{"compound": "LaSbSc", "space_group": "I4/mmm", "method": "DFT (r2SCAN)", "density [g/cm³]": 5.83, "energy above competing phases [meV/atom]": -16, "cohesive energy [eV/atom]": 4.54, "states at Fermi level [per eV per atom]": 0.66}
{"compound": "Fm-3m Pt(100) on P4/nmm BiOF(001)", "method": "r2SCAN+rVV10", "shortest distance across [Å]": 2.38, "interface dipole [eV]": 0.927}
{"compound": "Mg₃PdSr", "space_group": "Pm-3m", "method": "DFT (r2SCAN)", "site moments (Sr) [μB]": 0.10, "site moments (Pd) [μB]": 0.09}
{"compound": "HfMg₂O₄", "space_group": "C2/m", "system": "at 600 K", "method": "DFT (r2SCAN)", "cubic forces at classical thermal displacements percent of harmonic": 21, "four phonon percent of heat carrying phonons scattering": 16, "tunnelling percent of conductivity": 8}
{"compound": "Cu₂Ge", "space_group": "I4/mmm", "method": "DFT (r2SCAN)", "absorption of a small sphere in water (400 to 700 nm) [μm²/μm³]": 14, "absorption of a small sphere in water (700 to 1350 nm) [μm²/μm³]": 4.2}
{"compound": "O₃SrTi", "space_group": "P2₁/m", "lab value": "O3SrTi (Pm-3m): electron mass 1.8 mₑ (roughly, a density-of-states mass, at light doping, below 9 K, from the electronic specific heat, on Nb-doped single crystals)", "method": "DFT (r2SCAN)", "mean electron effective mass [electron masses]": 7.30}
{"compound": "MgTe", "space_group": "F-43m", "system": "Sb on Te's site", "method": "r2SCAN+rVV10 with HSE06 band edges", "emission width at 300 K (electron capture at charge 0) [eV]": 0.37}
{"compound": "La₂OScZn", "space_group": "P4/mmm", "method": "DFT (r2SCAN)", "colour CIELAB (L*)": 82, "colour CIELAB (a*)": -4, "colour CIELAB (b*)": 5, "colour CIELAB (C*)": 7}
{"compound": "Br₃Li₆N", "space_group": "P2₁/c", "method": "DFT (r2SCAN)", "energy above hull [meV/atom]": 17, "cohesive energy [eV/atom]": 3.05, "density [g/cm³]": 2.77}
{"compound": "CaMg₂O₁₂S₃", "space_group": "P6₃/m", "system": "positive charge carriers (holes)", "method": "HSE06+SOC", "remark": "The holes are so heavy that they may hop rather than move in bands, which the calculation assumes", "Seebeck coefficient at 300 K (doping 1e+18 per cm³) [μV/K]": 800, "Seebeck coefficient at 300 K (doping 1e+19 per cm³) [μV/K]": 601, "Seebeck coefficient at 300 K (doping 1e+20 per cm³) [μV/K]": 403, "Seebeck coefficient at 300 K (doping 1e+21 per cm³) [μV/K]": 205}
{"compound": "WPt4Ir3", "space_group": "I4/mmm", "method": "rev-vdW-DF2", "remark": "doubtful: it includes the strain energy of another functional's geometry", "formation energy [eV per atom]": -0.05}
{"compound": "R-3m Cs2O(0001) on R-3m Ba2NF(01-12), fit 3", "method": "r2SCAN+rVV10", "work of separation [J/m²]": 0.194, "shortest distance across [Å]": 3.98, "interface dipole [eV]": -0.530}
{"compound": "Cmcm Nb2B3(010) on Cmcm InBr(010)", "method": "r2SCAN+rVV10", "remark": "this method failed a lab check: work of separation", "work of separation [J/m²]": 1.27}
{"compound": "AsFe₂NSr", "space_group": "Cmcm", "method": "DFT (r2SCAN)", "elastic constant (C11) [GPa]": 162, "elastic constant (C12) [GPa]": 48.7, "elastic constant (C13) [GPa]": 71.5, "elastic constant (C22) [GPa]": 230, "elastic constant (C23) [GPa]": 40.4, "elastic constant (C33) [GPa]": 161}
{"compound": "CaRaSe₂", "space_group": "R-3m", "system": "on the lattice of RaPbSe2", "method": "rSCAN", "calculated smallest direct gap [eV]": 2.844}
{"compound": "Ba₂BiCsO₅", "space_group": "Immm", "method": "DFT (r2SCAN)", "calculated band gap [eV]": 1.90}
{"compound": "GeI₄Sr₄", "space_group": "C2/m", "method": "r2SCAN+rVV10 shifted to the HSE06 gap", "refractive index at long wavelengths": 2.40, "electronic permittivity": 5.78, "refractive index at 589 nm": 2.75, "birefringence at long wavelengths": 0.111, "birefringence at 589 nm": 0.409, "onset of direct absorption at 1 per μm [eV]": 1.05}
{"compound": "AlN", "space_group": "P63mc", "system": "Ru migration by the interstitial mechanism, wurtzite, charge +2", "method": "hybrid DFT (HSE06)", "migration barrier (within the (0 0 1) plane) [eV]": 3.45}
{"compound": "Rh₂Sb₂Sc", "space_group": "Pmmn", "method": "DFT (r2SCAN)", "resistivity times mean free path along worst axis [×10⁻¹⁶ Ω m²]": 47.7}
{"compound": "Co5Ir", "space_group": "C2/m", "method": "DFT (r2SCAN)", "resistivity times mean free path along worst axis [×10⁻¹⁶ Ω m²]": 7.95, "spin polarisation of current [%]": 19}
{"compound": "CSe₂TaV", "space_group": "P3m1", "method": "OFR2", "density of states within about 0.2 eV of the Fermi level [states/eV per atom]": 0.232}
{"compound": "C₂₂H₁₇N", "space_group": "C2", "system": "at 2 GPa", "lab value": "C22H17N (C2) at ambient pressure: volume 9.67 Å³/atom (133 K, diffraction)", "method": "r2SCAN+D3(BJ)", "volume [Å³ per atom]": 8.4}
{"compound": "In3Ga2P5", "space_group": "Imm2", "method": "DFT-PBEsol", "bulk modulus [GPa]": 73}
{"compound": "CsS₄Sc₂Tl", "space_group": "P-6m2", "method": "r2SCAN shifted to the HSE06 gap", "calculated onset above band gap [eV]": 1.07, "onset of direct absorption at 10 per μm [eV]": 3.51, "direct absorption at 589 nm [per μm]": 0.00, "efficiency of an ideal solar cell 0.5 μm thick by direct absorption [%]": 2.0}
{"compound": "CdTe₂Zn", "space_group": "Cm", "method": "r2SCAN+SOC", "undoped Seebeck coefficient (best conducting, 600 K) [μV/K]": -818, "undoped Seebeck coefficient (best conducting, 900 K) [μV/K]": -524, "undoped Seebeck coefficient (second, 600 K) [μV/K]": -649, "undoped Seebeck coefficient (second, 900 K) [μV/K]": -448, "undoped Seebeck coefficient (third, 600 K) [μV/K]": -728, "undoped Seebeck coefficient (third, 900 K) [μV/K]": -461}
{"compound": "BaN₆(001) surface", "space_group": "P2₁/m", "method": "DFT (r2SCAN)", "surface ionization energy [eV]": 6.13}
{"compound": "O₆OsScY", "space_group": "P-31c", "method": "DFT (r2SCAN)", "net magnetic moment [μB per atom]": 0.22}
{"compound": "demicheleite-(Cl) (BiClS)", "method": "rev-vdW-DF2", "mean electron effective mass [electron masses]": 0.76}
{"compound": "Nb₅Pb₂Te₂Tl", "space_group": "P4/mmm", "method": "rev-vdW-DF2", "net magnetic moment [μB per atom]": 0.00}
{"compound": "Ga₂I₈Mg", "space_group": "C2/m", "method": "r2SCAN shifted to the HSE06 gap+SOC", "refractive index at long wavelengths": 2.08, "electronic permittivity": 4.34, "refractive index at 589 nm": 2.18, "birefringence at long wavelengths": 0.100, "birefringence at 589 nm": 0.124, "onset of direct absorption at 1 per μm [eV]": 2.72}
{"compound": "Cu₂HfPd", "space_group": "Pmmn", "method": "DFT (r2SCAN)", "plasma frequency [eV]": 4.19, "rms Fermi velocity [×10⁵ m/s]": 4.72, "resistivity times mean free path [×10⁻¹⁶ Ω m²]": 15.3, "lowest plasma frequency [eV]": 3.60, "highest plasma frequency [eV]": 5.08, "resistivity times mean free path along best axis [×10⁻¹⁶ Ω m²]": 10.6}
{"compound": "P₃Ru", "space_group": "P-1", "system": "point defect As_P, site 2i at 0.33 0.08 0.32, in the growth that favours it most", "method": "r2SCAN with HSE06 band edges", "formation energy with Fermi level at valence band top (charge 0) [eV]": 0.05, "formation energy with Fermi level at valence band top (charge -2) [eV]": 4.02}